DFT-r2SCAN gives Pd6AgGa intermetallic in P4/mmm a V/N of 15 Å^3/atom.

DFT-r2SCAN predicts that SmPtP (samarium platinum phosphide) in P-6m2 has a V/N of 20 Å^3/atom.

r2SCAN+U gives Ba4SrFe3O12 (barium strontium iron oxide) in Im-3m a V/N of 14 Å^3/atom.

DFT-r2SCAN predicts that Pb2Ti3O8 in C2/m has a V/N of 14 Å^3/atom.

Measurements on Pb2MgTeO6 (Fm-3m) find a volume of 12.79 Å³/atom (diffraction). DFT-r2SCAN gives double perovskite Pb2MgTeO6 in Fm-3m a V/N of 13 Å^3/atom.

In experiments on LiZnNbO4 (P4322), the volume is 11.09 Å³/atom (diffraction). DFT-PBEsol gives tetragonal spinel LiZnNbO4 a V/N of 11 Å^3/atom.

PET-MAD-S 1.6+D3(BJ) (machine-learned potential) gives MgZnSe2 in P-6m2 a V/N of 23 Å^3/atom.

DFT-PBEsol predicts that K2NaInI4 (potassium sodium indium iodide) in P2/m (-0.75% uniaxial deformation along [010]) has a V/N of 40 Å^3/atom.